{"formula": "Sc2GeO5", "sg": "No. 38", "xc": "DFT-r2SCAN", "static dielectric constant": 21.1}
{"formula": "Mo8O23", "sg": "No. 13", "xc": "r2SCAN+U and PBEsol+U", "static dielectric constant": 21.0}
{"formula": "Sc2Zr8O19", "sg": "No. 115", "xc": "DFT-r2SCAN", "static dielectric constant": 46.1}
{"formula": "Ruddlesden-Popper barium orthostannate", "sg": "No. 139", "xc": "DFT-r2SCAN", "static dielectric constant": 17.3}
{"formula": "ordered Hf0.5Ti0.5F3", "sg": "No. 166", "xc": "r2SCAN+U and HSE06", "static dielectric constant": 4.6}
{"formula": "trirutile Al2TeO6", "xc": "DFT-r2SCAN", "static dielectric constant": 9.7}
{"formula": "cadmium metasilicate", "sg": "No. 72", "xc": "DFT-PBEsol", "static dielectric constant": 7.9}
{"formula": "Ga5AlAs6", "sg": "No. 21", "xc": "DFT-PBEsol", "remark": "doubtful", "static dielectric constant": 15.1}
{"formula": "Ba6TeSe3S2", "sg": "No. 12", "xc": "r2SCAN and r2SCAN+rVV10", "static dielectric constant": 12.8}
{"formula": "InGa2AlP4", "sg": "No. 111", "case": "(001) biaxial strain, ε∥ = +1%, ε⊥ = 0", "xc": "DFT-PBEsol", "remark": "doubtful", "static dielectric constant": 12.8}
{"formula": "RbAuTe", "sg": "No. 51", "xc": "r2SCAN and r2SCAN+rVV10", "static dielectric constant": 9.0}
{"formula": "Ba3MgNb2O9", "sg": "P-3m1", "xc": "DFT-r2SCAN", "static dielectric constant": 39.1, "experiment": "static permittivity 32 (microwave measurement)"}
{"formula": "Cu2Al2SeSTe2", "sg": "No. 5", "xc": "DFT-PBEsol", "remark": "doubtful", "static dielectric constant": 11.1}
{"formula": "MgSbS2I", "sg": "No. 12", "xc": "DFT-PBEsol", "static dielectric constant": 28.8}
{"formula": "Mg2HgZnS4", "sg": "No. 156", "xc": "DFT-PBEsol", "remark": "doubtful", "static dielectric constant": 9.7}
{"formula": "chalcopyrite zinc silicon phosphide", "sg": "No. 122", "case": "-3% strain along the [110] axis, no transverse cell relaxation", "xc": "DFT-r2SCAN", "static dielectric constant": 11.1, "experiment": "unstrained ZnSiP2 (I-42d): static permittivity 11.2"}
{"formula": "Ru2As3P", "sg": "Pm", "xc": "DFT-r2SCAN", "static dielectric constant": 31.1}
{"formula": "MgZn5O6", "sg": "No. 164", "case": "+0.5% [0001] uniaxial strain", "xc": "DFT-PBEsol", "remark": "doubtful", "static dielectric constant": 23.3}
{"formula": "InAl3P3As", "sg": "No. 25", "case": "ε_biax = +1.5% in the (001) plane", "xc": "r2SCAN+D3(BJ)", "static dielectric constant": 10.4}
{"formula": "CaSc2ZrO6", "sg": "No. 146", "case": "pressurized to 7.5 GPa", "xc": "DFT-r2SCAN", "static dielectric constant": 15.7}
{"formula": "CdI2-type titanium dichloride", "xc": "r2SCAN+U+rVV10 and HSE06", "static dielectric constant": 4.6}
{"formula": "C2Br4S2", "sg": "No. 14", "xc": "r2SCAN+D3(BJ)", "static dielectric constant": 4.3}
{"formula": "BNbO4", "sg": "No. 216", "case": "ε_biax = +2% in the (001) plane", "xc": "r2SCAN+D3(BJ)", "static dielectric constant": 5.6}
{"formula": "27R-silicon carbide", "case": "-2% [0001] uniaxial strain", "xc": "DFT-PBEsol", "static dielectric constant": 10.6, "experiment": "unstrained SiC (phase not stated): static permittivity 9.6 (table mostly at 300 K)"}